{"compound": "HgGa2TeS3", "space_group": "P1", "method": "r2SCAN+rVV10 shifted to the HSE06 gap", "refractive index at 589 nm (at 61° from b)": 2.83, "refractive index at 589 nm (at 14° from c)": 2.92, "refractive index at 589 nm (at 39° from a)": 3.00}
{"compound": "orthorhombic HgSO4", "space_group": "Pmn2_1, #31", "system": "free carriers (electrons)", "method": "r2SCAN + spin-orbit coupling", "Seebeck coefficient at 300 K (doping 1e+18 per cm³) [μV/K]": -372, "Seebeck coefficient at 300 K (doping 1e+19 per cm³) [μV/K]": -184, "Seebeck coefficient at 300 K (doping 1e+20 per cm³) [μV/K]": -55}
{"compound": "monoclinic SrTi2H6", "space_group": "Cm, #8", "method": "r²SCAN", "net magnetic moment [μB per atom]": 0.00}
{"compound": "CaCuCrS3", "space_group": "P21/m", "method": "r²SCAN", "field gradient Vzz (Ca) [×10²¹ V/m²]": 1.19, "field gradient's asymmetry (Ca)": 0.20, "quadrupole coupling size (Ca) [MHz]": 1.18, "highest NQR line (Ca) [MHz]": 0.251, "field gradient Vzz (Cu) [×10²¹ V/m²]": -1.10, "field gradient's asymmetry (Cu)": 0.93}
{"compound": "triclinic InB3SbAs3", "space_group": "P1, #1", "method": "MS1", "remark": "doubtful: the gap is so narrow that the bands may be crossed or inverted", "theoretical smallest direct gap [eV]": 0.085}
{"compound": "orthorhombic Ag2Te3", "space_group": "Immm, #71", "method": "LDA", "theoretical band gap [eV]": 0.00}
{"compound": "monoclinic Sr2Co(SeO3)2Cl2", "space_group": "P2_1/c, #14", "method": "r2SCAN+U", "gap slope with pressure [meV/GPa]": -3.5, "theoretical gap slope with log volume [eV]": 0.20, "theoretical least direct gap slope with log volume [eV]": 0.00, "log moment slope with log volume": -0.01, "hydrostatic bulk modulus [GPa]": 58.2}
{"compound": "La2CuZn3Al4", "space_group": "P-4m2", "method": "r²SCAN", "states at the Fermi level [per eV per atom]": 0.35}
{"compound": "orthorhombic Hf4GaC2", "space_group": "Cmcm, #63", "method": "r²SCAN", "permittivity at 633 nm (ε1)": 5.3, "permittivity at 633 nm (ε2)": 14}
{"compound": "(101)-oriented orthorhombic NbVO5 surface", "space_group": "Pnma, #62", "system": "top layer O, then 2 O and V", "method": "r²SCAN", "outer atoms move out from slab middle (O) [Å]": 0.09}
{"compound": "CaSe2O5", "space_group": "Pbcn", "method": "r²SCAN", "bulk over shear modulus": 2.28, "longitudinal sound speed [km/s]": 4.50, "transverse sound speed [km/s]": 2.37, "mean sound speed [km/s]": 2.65, "Debye temperature [K]": 310, "minimum lattice thermal conductivity [W/(m K)]": 0.80}
{"compound": "orthorhombic SiP", "space_group": "Cmc21", "method": "r2SCAN+D3(BJ)", "theoretical smallest direct gap [eV]": 1.529, "observed": "band gap = 1.71 eV"}